Simulation summary

crystal	space group	experiment	functional	bulk modulus K [GPa]
orthorhombic SnSr2O4	Pbam	SnSr2O4 (I4/mmm): bulk modulus = 122 GPa (powder, synchrotron XRD in a diamond anvil cell)	r2SCAN meta-GGA	116